Computed values

Crystal  Space group  Case  Functional  Remark  Result  measured
In2Te5(I)  -  CB electrons  r2SCAN+SOC  The undoped crystal's own electrons and holes change the coefficient by 10 μV/K or more up to 10¹⁸ per cm³ at 900 K, and the second set's often at heavier doping and lower temperature too. Those values hang on the gap, and on giving electrons and holes the same relaxation time. r2SCAN usually makes a gap too narrow. HSE06 gives these bands a gap of 1.22 eV  thermopower at 300 K for a doping level of 1e+18 cm⁻³ -418 μV K⁻¹; thermopower at 300 K for a doping level of 1e+19 cm⁻³ -229 μV K⁻¹; thermopower at 300 K for a doping level of 1e+20 cm⁻³ -93 μV K⁻¹  -
Ba2CaCu3F14  C2/c, No. 15  -  r²SCAN  -  highest lattice vibrational frequency 563 cm⁻¹; frequency of the uppermost LO branch as q → 0 562 cm⁻¹; average phonon frequency 258 cm⁻¹; first-moment Debye temperature 494 K; max. phononic bandgap width 12 cm⁻¹; phonon zero-point energy EZP 47.9 meV per atom  -
KAcPdO3  C2/m, No. 12  -  r²SCAN  -  energy above hull (E_hull) 0.0 meV per atom; atomization energy per atom 4.98 eV per atom; ρ 6.91 g/cm3; E_form (SOC) -2.143 eV per atom  -
MgPt3B  R-3m, No. 166  -  r²SCAN  -  principal component of the electric field gradient at the magnesium site 1.68 ×10²¹ V/m²; EFG asymmetry (Mg) 0.00; modulus of the magnesium nuclear quadrupole coupling e²Qq/h 8.07 MHz; position of the highest-frequency peak in the magnesium NQR spectrum 2.42 MHz; EFG asymmetry (B) 0.00  -
LaRu2Al5  Immm, No. 71  -  r²SCAN  -  cell volume per atom 18 Å³ per atom  -
MgSi10C10(0001)  R3m, No. 160  -  GGA-PBEsol  may be polar  surface energy σ 1.8 J/m^2  -
IrPd3  Pm-3m  -  DFT-LDA  doubtful  mean magnitude of the group velocity on the Fermi surface 3.351 10⁵ m/s  -
SmRuC2  Cmcm  -  r²SCAN  -  incompressibility 177 GPa  -
MgRh2Al  P4/mmm, No. 123  neutral Mg-on-Al antisite, 32-atom cell, from the pure elements  HSE  doubtful: it includes the strain energy of another functional's geometry  E_form 1.7 eV  -
BeZnS2  P-4m2, No. 115  +3% biaxial strain in the (001) plane, other dimensions held  WC  -  theoretical minimum direct band gap 3.035 eV  -
Mg5CdO6  C2/m, No. 12  Cl incorporated on the O sublattice, site 8j at 0.24 0.18 0.24  r2SCAN with HSE06 band edges  -  (0/+1) thermodynamic transition level above the valence band edge 4.53 eV; (0/+1) thermodynamic transition level below the conduction band edge 0.03 eV  -
BaSn(AsO4)2  P-3  -  r²SCAN  -  elastic constant C11 96.0 GPa; elastic constant C12 19.9 GPa; elastic constant C13 31.7 GPa; elastic constant C33 68.6 GPa; elastic constant C44 34.6 GPa; elastic constant C14 4.3 GPa  -
Laves phase CsBi2  Fd-3m  -  r2SCAN+rVV10  -  elastic constant C11 52.3 GPa; elastic constant C12 22.7 GPa; elastic constant C44 10.4 GPa  -
InGaAs (In content 75%)/indium phosphide heterojunction on InP(001)  -  -  HSE06+SOC  -  conduction band offset of InP with respect to In0.75Ga0.25As 0.428 eV; valence band offset of In0.75Ga0.25As with respect to InP 0.508 eV; theoretical Eg(In0.75Ga0.25As) 0.448 eV; theoretical Eg(InP) 1.384 eV  -
glassy Ge0.39Te0.39Se0.22  -  -  r2SCAN with HSE06's shift  a learned potential made the glass; this method failed a lab check: Tauc gap, between like materials  theoretical E_Tauc 0.621 eV  -
copper(001) in contact with anatase-structured titanium dioxide (101)  -  -  r2SCAN+rVV10  -  interface distance d_int 1.76 Å  -
MgNi2F6  P-31m, No. 162  -  r2SCAN+U  -  TN 9.8 K; mean-field ordering temperature 17 K; Curie–Weiss θ 14 K; bandwidth of spin-wave excitations 8.3 meV; maximum magnon velocity 0.43 km s⁻¹; slowest magnon speed 0.29 km s⁻¹  -
vanadium diboride on top of silicon(111)  -  -  r2SCAN with HSE06 band edges  this method failed its lab check  barrier height ΦBn 0.76 eV; barrier height ΦBp 0.36 eV  -
BaCuTe2O7  Ama2, No. 40  -  r²SCAN  -  elastic constant C44 28.0 GPa; elastic constant C55 65.3 GPa; elastic constant C66 33.6 GPa  -
MgHgC4N4S4  I-4, No. 82  on the lattice of CdHgC4N4S4  GGA-PBEsol  -  softest optical mode frequency at q = 0 (negative if unstable) 35.67 cm⁻¹; one-third of the trace of the high-frequency dielectric tensor 3.249; orientationally averaged refractive index in the long-wavelength limit 1.802; extraordinary minus ordinary refractive index -0.149  -
HfSi2  C2/c, No. 15  -  MS0  -  density of electronic states g(E) within roughly 0.4 eV on either side of the Fermi level 0.245 states/eV per atom  -
Y13Co2  P-1, No. 2  -  r²SCAN  -  E_f 0.0 eV per atom  -
SrZnAsF  P4/nmm, No. 129  -  r²SCAN  -  E_f -2.1 eV per atom  -
cubic antiperovskite Ca3SnO  -  +1.5% biaxial strain in the (111) plane  CHGNet 0.3.0 (machine-learned potential)  -  cell volume per atom 23 Å³ per atom  unstrained Ca3SnO (Pm-3m): volume 22.59 Å³/atom (diffraction)